Simulation summary

As measured, BiVO4 (C2/c) has a thermal conductivity of 1.74 W/(m K) (polycrystal, 96% dense, 295 K, laser flash diffusivity with DSC heat capacity). With r²SCAN, we obtain for tetragonal zircon BiVO4 (I4_1/amd) (calculated at 300 K) a κph of 1.8 W/mK, a lattice thermal conductivity κl in the absence of isotopic disorder of 1.8 W/mK, a lattice thermal conductivity κL for 100 nm grains of 1.6 W/mK, a phononic thermal diffusivity of 0.82 mm²/s, an isochoric heat capacity Cv of 2.24 MJ/(m³ K) and a heat-capacity-weighted anharmonic linewidth (% of frequency) of 6.6.
With HSE, we obtain for gamma-DyH3 a σ/τ (undoped, 300 K) of 0.011 ×10¹⁸ per Ω m s, a σ/τ (undoped, 600 K) of 0.27 ×10¹⁸ per Ω m s and a σ/τ (undoped, 900 K) of 0.97 ×10¹⁸ per Ω m s.
With r²SCAN, we obtain for tau-Zr2Ni21B6 a plasma energy ħω_p of 3.1 eV, a root-mean-square Fermi velocity of 0.23 ×10⁶ m/s, a ħω_ln of 25 meV, an Allen–Dynes root-mean-square phonon frequency ω2 of 32 meV, an EPC constant λ × second moment of the phonon energy ⟨ω²⟩ of 250 meV² and a phonon energy at which the cumulative electron-phonon coupling λ(ω) reaches half its total of 23 meV.
With r²SCAN, we obtain for B5C2N5 (P3m1) a G of 421 GPa and a Young's modulus E of 932 GPa.
With r2SCAN with HSE06 band edges, we obtain for F incorporated on the O sublattice in Nd(IO3)3 (P2_1/c) (reduced coordinates (0.13, 0.6, 0.49), position 4e) (remark: further charges may be stable) a 0–0 transition energy for hole capture starting from charge state -1 of 2.63 eV, a lattice relaxation energy for hole capture by the -1 charge state of 0.96 eV, an average phonon energy for hole capture in charge state -1 of 50 meV, a lower bound on the Huang–Rhys factor S for hole capture in charge state -1 of 19.4, a classical activation barrier to radiationless hole capture at a centre of charge -1 of 0.72 eV and a PL peak position for radiative hole capture by the -1 charge state of 1.67 eV.
Calculations on RbBiSTe (R3m) with HSE yield a calculated smallest valence-to-conduction band gap at the same k-point of 2.038 eV and a directional harmonic mean hole mass ⟨1/mh*⟩⁻¹ of 0.868 m₀.
Calculations on Nb2PtSe6 (C2/m) with r2SCAN+rVV10 yield a calculated energy band gap of 0.00 eV.
With HSE06 with spin–orbit coupling, we obtain for Al0.0625Ga0.9375N/Al0.5Ga0.5N on GaN(0001) (remark: this method failed a lab check: barrier for holes) a valence-band edge of Al0.0625Ga0.9375N above that of Al0.5Ga0.5N of 0.284 eV.
Calculations on Zr2IrZn (P21/m) with r²SCAN yield an ε2^inter(0.5 eV) of 62, an ε2^inter(0.75 eV) of 48, an ε2^inter(1 eV) of 38, an ε2^inter(1.25 eV) of 32, an ε2^inter(1.5 eV) of 28 and an ε2^inter(2 eV) of 21.
Calculations on BaSr2Au4 (Immm) with r²SCAN yield an Au–Au nearest-neighbor distance of 2.83 Å, a shortest Sr–Au bond length of 3.20 Å and a shortest Ba–Au bond length of 3.46 Å.
Calculations on amorphous Si18Te8Se74 with r²SCAN (remark: a learned potential made the glass) yield a total dielectric constant (electronic + ionic) of 8.071.
Calculations on H at an interstitial site in cubic InP (F-43m) with HSE yield a metastable (0/−) charge transition level above the VBM of 1.02 eV and a metastable (0/−) charge transition level below the CBM of 0.33 eV.
Calculations on MnNi12Zn3 (P4/mmm) with r2SCAN with spin–orbit coupling yield a spin-only magnetisation of 0.61 T.
With r2SCAN+U, we obtain for Mn2VO4(OH) (Pnma) an energy above the ground-state hull of 2 meV/atom and a calculated density of 3.86 g/cm³.
Calculations on BaAg4In (F-43m) with r²SCAN yield a bare plasma frequency ωpl of 4.49 eV, a Fermi-surface rms average of vF of 6.43 ×10⁵ m/s and a ρλ of 16.0 ×10⁻¹⁶ Ω m².
Calculations on Y2CuAgO4 (P-6m2) (superlattice with a 1 + 1 repeat) with HSE06+BSE yield a 589 nm refractive index with excitonic contributions included of 2.323.